Ionization potential
- rubidium: 4.18 eV
- strontium: 5.69 eV